Calculated properties

At the r2SCAN level, NbW2 (I4/mmm) shows a ρph(300 K) in the ab plane of 3.483 μΩ-cm, a phonon contribution to the c-axis resistivity at 300 K of 4.246 μΩ-cm, an electron-phonon coupling strength λ of 0.163 and an electron mean free path at 300 K of 27.96 nm.

According to r2SCAN, Pb2HgWO6 (C2) has a crystal density of 9.16 g cm⁻³ and an atomization energy per atom of 4.67 eV per atom.

At the r2SCAN level, tulameenite (FePt2Cu) shows a largest local moment of 3.50 Bohr magnetons, a magnetic polarization J of 0.00 T, a magnitude of the spin polarisation P at the Fermi energy of 0.0 % and a magnetic energy difference ΔE = E_other − EFM (lowest-energy other order) of -142 meV per magnetic atom.

According to a hybrid's calculation of manganese's light (HSE06 ΔSCF on r2SCAN+U's structure, scaled to measurement), melilite-type Ca2ZnGe2O7 (ion: Mn2+) has a Mn²⁺ emission energy of 2.38 eV.

At the r2SCAN level, CoTh2N3 (Immm) shows a largest local moment of 0.39 Bohr magnetons, a magnetic polarization J of 0.00 T, a magnitude of the spin polarisation P at the Fermi energy of 0.0 % and a magnetic energy difference ΔE = E_other − EFM (lowest-energy other order) of -7 meV per magnetic atom.

At the HSE06 level, RaVN2F4 (I-4m2) shows an E_f of -2.5 eV per atom.

According to r2SCAN+rVV10, PdICl (P-1) has an E_f of -0.5 eV per atom.

According to PBEsol, NiRuAl2 (P4/mmm) has a crystal density of 7.085 g cm⁻³, a mean NN distance of 2.534 Å, a lattice parameter a of 2.971 Å, a c-axis length of 5.675 Å and a ⟨dNN⟩ (Ru site, 8-fold coordination) of 2.538 Å.